Simulation summary

PBEsol+DMFT predicts that Pt7Ni2 (space group P-31m) (under an applied pressure of 5 GPa) has a Sommerfeld parameter γ of 58.221 mJ/(mol K²).
PBEsol+DMFT predicts that V3Si5C8 (space group P3m1) has a Sommerfeld parameter γ of 18.61 mJ/(mol K²).
PBEsol+DMFT gives LuFe2CoC (space group P4/mmm) a Sommerfeld parameter γ of 43.370 mJ/(mol K²).
PBEsol+DMFT predicts that Co3Si (space group Pm-3m) (under biaxial strain of +1.5% in the (111) plane, other dimensions fixed) has a Sommerfeld parameter γ of 36.304 mJ/(mol K²).
PBEsol+DMFT predicts that the (0 1 0) surface of RhCoCuAl3 (space group Amm2) (thickness t = 6.2 Å) has a Sommerfeld parameter γ of 8.076 mJ/(mol K²).
PBEsol+DMFT predicts that VWMoSe6 (space group P3m1) has a Sommerfeld parameter γ of 14.877 mJ/(mol K²).
PBEsol+DMFT predicts that Ti2Mo5Co (space group Pmmm) has a Sommerfeld parameter γ of 20.400 mJ/(mol K²).
PBEsol+DMFT predicts that SrPbCu2O2Te2 (space group P3m1) has a Sommerfeld parameter γ of 7.792 mJ/(mol K²).
PBEsol+DMFT predicts that TiAl2 (space group Pmmn) has a Sommerfeld parameter γ of 6.048 mJ/(mol K²).
PBEsol+DMFT predicts that a (10-10) slab of Ta2Nb (thickness ≈ 12 Å, indexed as {211} in the underlying cubic cell) has a Sommerfeld parameter γ of 11.100 mJ/(mol K²).
PBEsol+DMFT predicts that VNi3Se4 (space group P-42m) ((001) in-plane biaxial strain of +1%) has a Sommerfeld parameter γ of 43.144 mJ/(mol K²).
PBEsol+DMFT gives CoIrNi2Cu2 (space group C2/m) a Sommerfeld parameter γ of 63.42 mJ/(mol K²).
PBEsol+DMFT predicts that NbS2 (space group R-3m) (uniaxial strain ∥ [1-100]: +1.5%) has a Sommerfeld parameter γ of 5.274 mJ/(mol K²). When NbS2 (P63/mmc) is measured, the Sommerfeld coefficient is 18.39 mJ/(mol K²) (below 10 K, from the heat capacity, on a polycrystal).
PBEsol+DMFT gives LaTi2Ga2 (space group I4/mmm) (lattice fixed to that of LaSc2Ga2) a Sommerfeld parameter γ of 34.790 mJ/(mol K²).
PBEsol+DMFT predicts that CrRhTe (space group Cmcm) (under an applied pressure of 4 GPa) has a Sommerfeld parameter γ of 4.662 mJ/(mol K²).
PBEsol+DMFT predicts that Fe2Sb3 (space group R-3c) has a Sommerfeld parameter γ of 17.670 mJ/(mol K²).
PBEsol+DMFT predicts that the (1 0 0) surface of TiNb2As (space group I-4) (thickness t = 10.2 Å) has a Sommerfeld parameter γ of 10.968 mJ/(mol K²).
PBEsol+DMFT predicts that hcp Ru (space group P63/mmc) has a Sommerfeld parameter γ of 2.184 mJ/(mol K²). Experiment gives Ru (P63/mmc) a Sommerfeld coefficient of 3 mJ/(mol K²).
PBEsol+DMFT predicts that CoPtGe8 (space group C222) has a Sommerfeld parameter γ of 6.84 mJ/(mol K²).
PBEsol+DMFT predicts that Rh5Cu (space group P-3m1) has a Sommerfeld parameter γ of 21.318 mJ/(mol K²).
PBEsol+DMFT predicts that the (111) surface of L12 TiIr3 (space group Pm-3m) (6.6 Å film) has a Sommerfeld parameter γ of 12.940 mJ/(mol K²).
PBEsol+DMFT predicts that Ru2RhNi2Ga5 (space group R-3m) has a Sommerfeld parameter γ of 10.13 mJ/(mol K²).
PBEsol+DMFT predicts that Fe2Ga2Ge (space group C2/m) (remark: not the ground state; doubtful: the result may owe much to the strain of another method's geometry) has a Sommerfeld parameter γ of 39.195 mJ/(mol K²).
PBEsol+DMFT predicts that Ca2NiO3Br (space group P4/nmm) has a Sommerfeld parameter γ of 39.830 mJ/(mol K²).
PBEsol+DMFT predicts that TiPtS2Se2 (space group P3m1) (-3% uniaxial strain along [1-100]) has a Sommerfeld parameter γ of 0.684 mJ/(mol K²).
PBEsol+DMFT gives WFe2Al (space group P4/mmm) a Sommerfeld parameter γ of 14.972 mJ/(mol K²).
PBEsol+DMFT gives Cr2Fe (space group Fmmm) a Sommerfeld parameter γ of 46.68 mJ/(mol K²).
PBEsol+DMFT gives AgFeSnSe4 (space group Imma) ((001) in-plane biaxial strain of -1%) a Sommerfeld parameter γ of 29.232 mJ/(mol K²).
PBEsol+DMFT gives Mn3Si (space group Pm-3n) a Sommerfeld parameter γ of 34.468 mJ/(mol K²). In the lab, Mn3Si (Fm-3m) shows a Sommerfeld coefficient of 68.8 mJ/(mol K²) (roughly, at low temperatures, from the heat capacity, on a polycrystal).
PBEsol+DMFT predicts that a (110) slab of WNi2 (approx. thickness: 11 Å, orientation: {111} (parent cubic basis), substitution: Fe for outermost Ni) has a Sommerfeld parameter γ of 19.209 mJ/(mol K²).
PBEsol+DMFT predicts that ErZrCo2 (space group Fm-3m) (under biaxial strain of +3% in the (110) plane, other dimensions fixed) has a Sommerfeld parameter γ of 18.436 mJ/(mol K²).
PBEsol+DMFT gives the (0 1 0) surface of Sc2PtPdGa4 (space group Amm2) (thickness t = 6.3 Å) a Sommerfeld parameter γ of 13.760 mJ/(mol K²).